{"formula": "Be(0001) coating on fluorite-structured CaF2(111)", "xc": "r2SCAN+rVV10 with HSE06 band edges", "Schottky barrier Φ_n [eV]": 3.97}
{"formula": "Nb2S", "sg": "P4/nmm, No. 129", "xc": "r2SCAN+D3(BJ)", "DOS near E_F (about ±0.4 eV) [states/eV per atom]": 0.546}
{"formula": "ordered W0.25Mo0.75(11-20)", "sg": "R-3m, No. 166", "case": "2 Mo termination above WMo", "xc": "r²SCAN", "electron work function [eV]": 4.57}
{"formula": "BaAgBiTe3", "sg": "P21/m", "xc": "r2SCAN+rVV10 and r2SCAN", "Fröhlich polaron constant α of conduction electrons": 1.06, "electron-polaron binding energy E_b [meV]": 17, "e⁻ polaron eff. mass [mₑ]": 0.36, "Fröhlich α (holes)": 2.05, "binding energy of the hole polaron [meV]": 33}
{"formula": "Mg2SrS3", "sg": "P-3m1", "xc": "r²SCAN", "average volume per atom [Å3/atom]": 20.6}
{"formula": "RhNi3La4", "sg": "Pmm2, No. 25", "xc": "r²SCAN", "shear modulus of elasticity [GPa]": 14, "Young's modulus [GPa]": 38}
{"formula": "CsNpTaO6", "sg": "Imma", "xc": "HSE", "calculated minimum direct band gap [eV]": 3.43}
{"formula": "FeCu4Ge2S7", "sg": "C2, No. 5", "xc": "r2SCAN and PBEsol+U", "remark": "signs depend on the cell's orientation", "piezoelectric constant d14 [pC/N]": -0.7, "piezoelectric constant d16 [pC/N]": 0.8, "piezoelectric constant d21 [pC/N]": 0.0, "piezoelectric constant d22 [pC/N]": -0.1, "piezoelectric constant d23 [pC/N]": 0.5, "piezoelectric constant d25 [pC/N]": 0.1}
{"formula": "RhScNiO5", "sg": "Pbam, No. 55", "xc": "r2SCAN+U", "average volume per atom [Å3/atom]": 10.4}
{"formula": "BaTl2Te2(0001)", "sg": "R-3m, No. 166", "xc": "r²SCAN", "E_surf [J/m²]": 0.11}
{"formula": "Fe(SO4)2", "sg": "C2/m", "xc": "r2SCAN+U+rVV10", "average spin moment m_s per Fe site including the moments it induces [μB]": 4}
{"formula": "BiCuO2(010)", "sg": "C2/m, No. 12", "case": "d_slab = 7.2 Å", "xc": "HSE", "valence band maximum below the vacuum level [eV]": 5.33}
{"formula": "tetragonal TiBaO3", "sg": "P4mm, No. 99", "case": "point defect Zr_Ba", "xc": "r2SCAN with HSE06 band edges", "remark": "further charges may be stable; By its imaginary polar vibration the perfect crystal would distort at 0 K, and these numbers are for the undistorted form", "(+1/+2) defect level below the bottom of the conduction band [eV]": 0.00, "(0/+1) defect level below the bottom of the conduction band [eV]": 0.00}
{"formula": "Sn3Au4Sr2Sb", "sg": "P-4m2, No. 115", "xc": "r²SCAN", "volume-normalized absorption cross section of a small nanosphere in water (400–700 nm) [μm²/μm³]": 20, "volume-normalized absorption cross section of a small nanosphere in water (700–1350 nm) [μm²/μm³]": 6.6}
{"formula": "MnYO3", "sg": "P63cm, No. 185", "xc": "r2SCAN+U", "4d-projected electron count per Y site in the occupied bands": 1.2, "normalized first moment of the occupied Y 4d projected density of states about the VBM [eV]": -3.21, "3d-projected electron count per Mn site in the occupied bands": 4.9, "normalized first moment of the occupied Mn 3d projected density of states about the VBM [eV]": -3.15, "2p-projected electron count per O site in the occupied bands": 5.0, "normalized first moment of the occupied O 2p projected density of states about the VBM [eV]": -2.67}
{"formula": "ZnSc3N", "sg": "Cmcm, No. 63", "xc": "r²SCAN", "modulus of the nitrogen nuclear quadrupole coupling e²Qq/h [MHz]": 0.153, "N NQR frequency ν_NQR (highest line) [MHz]": 0.142}
{"formula": "Co2O", "sg": "Pnnm", "case": "on the lattice of Co2N", "xc": "r²SCAN", "total magnetic moment per atom [μB per atom]": 1.36}
{"formula": "V2CrCN2", "sg": "Fmmm, No. 69", "case": "(001) plane strained biaxially by -0.5%", "xc": "r²SCAN", "remark": "doubtful", "average volume per atom [Å3/atom]": 8.8}
{"formula": "BaIrZn3", "sg": "I4mm", "xc": "r²SCAN", "DOS near E_F (about ±0.2 eV) [states/eV per atom]": 0.465, "free-carrier plasma energy averaged over all directions [eV]": 3.602, "basal-plane Drude plasma energy ħω_p [eV]": 3.890, "ħω_p,c [eV]": 2.941, "mean ρ_0 × λ over crystal directions [10⁻¹⁶ Ω m²]": 18.51, "resistivity–mean free path product in the basal plane [10⁻¹⁶ Ω m²]": 15.95}
{"formula": "Au2PtBa4", "sg": "C2/m, No. 12", "xc": "r²SCAN", "5p-projected electron count per Ba site in the occupied bands": 6.0, "band center ε_5p − E_F of occupied Ba states [eV]": -14.24, "5d-projected electron count per Pt site in the occupied bands": 9.5, "band center ε_5d − E_F of occupied Pt states [eV]": -2.75, "5d-projected electron count per Au site in the occupied bands": 9.9, "band center ε_5d − E_F of occupied Au states [eV]": -4.69}
{"formula": "CuPrS2", "sg": "P21/c, No. 14", "xc": "r2SCAN+rVV10", "volumetric mass density [g/cm³]": 5.58, "energy relative to the most stable decomposition products [meV/atom]": -35}
{"formula": "ZrIn2Cl6", "sg": "P-3m1, No. 164", "xc": "r2SCAN+rVV10", "average volume per atom [Å3/atom]": 27.0}
{"formula": "Ga3Na4Ge3O12I", "sg": "P-43n, No. 218", "xc": "r²SCAN", "energy above the hull (EAH) [meV/atom]": 0.0, "cohesive energy E_c [eV per atom]": 4.56, "volumetric mass density [g/cm³]": 3.50, "energy of formation including the spin-orbit interaction [eV per atom]": -1.958}
{"formula": "Ti4ZrSr5O15", "sg": "R-3m, No. 166", "xc": "r²SCAN", "remark": "has imaginary modes", "ε_∞": 5.28, "refr. index": 2.30, "double refraction": 0.003, "sub-bandgap reflectance": 0.155, "electronic part of the polarisability (α_el) [Å³ per formula unit]": 43.4, "max. polar LO freq. [cm⁻¹]": 838}
{"formula": "Pb4Se3Te", "sg": "P21/m", "xc": "GGA-PBEsol", "ΔH_f [eV per atom]": -0.48}
{"formula": "GaMg", "sg": "P4/mmm, No. 123", "experiment": "GaMg (I41/a): volume 19.16 Å³/atom (diffraction)", "xc": "r²SCAN", "average volume per atom [Å3/atom]": 18.4}
{"formula": "HfPbO3", "sg": "Ima2, No. 46", "case": "shear strain of +4.5% between the [001] and [010] directions", "xc": "GGA-PBEsol", "electron effective mass [mₑ]": 0.44}
{"formula": "Zr3CBi", "sg": "Cmcm, No. 63", "xc": "GGA-PBEsol", "bulk modulus [GPa]": 129}
{"formula": "NiCoHf4P2", "sg": "Pm, No. 6", "xc": "r²SCAN", "5d-projected electron count per Hf site in the occupied bands": 3.1, "band center ε_5d − E_F of occupied Hf states [eV]": -2.42, "3d-projected electron count per Co site in the occupied bands": 7.9, "band center ε_3d − E_F of occupied Co states [eV]": -1.99, "3d-projected electron count per Ni site in the occupied bands": 8.8, "band center ε_3d − E_F of occupied Ni states [eV]": -2.47}
{"formula": "NpAlAcO6", "sg": "P312, No. 149", "xc": "r²SCAN", "net magnetization [T]": 0.089}
{"formula": "InCdAsS", "sg": "R3m, No. 160", "xc": "r²SCAN", "average volume per atom [Å3/atom]": 27.1}
{"formula": "AmPuBa2O6", "sg": "Fm-3m, No. 225", "xc": "r²SCAN", "calculated band-gap energy [eV]": 0.32}